B1 KI / PBE+D3(BJ) / cell volume per atom 43.1 Å³/atom [observed: volume = 43.78 Å³/atom (diffraction)]
orthorhombic MnO(OH)₂ (Ama2, no. 40) / r2SCAN+U / cell volume per atom 8.4 Å³/atom
RbBaP (P4/nmm) / r2SCAN+rVV10 / magnetic moment per atom 0.00 μB per atom
rhombohedral ordered In₀.₅Al₀.₅N (R3m, no. 160), ε_biax = +1.5% in the (0001) plane / PBE / computed electronic band gap 0.85 eV [observed: In0.5Al0.5N (alloy, wurtzite, P63mc): optical gap = 2.56 eV (film, sputtered on sapphire, degenerate n-type 10^20-10^21 cm-3, Burstein-Moss shifted)]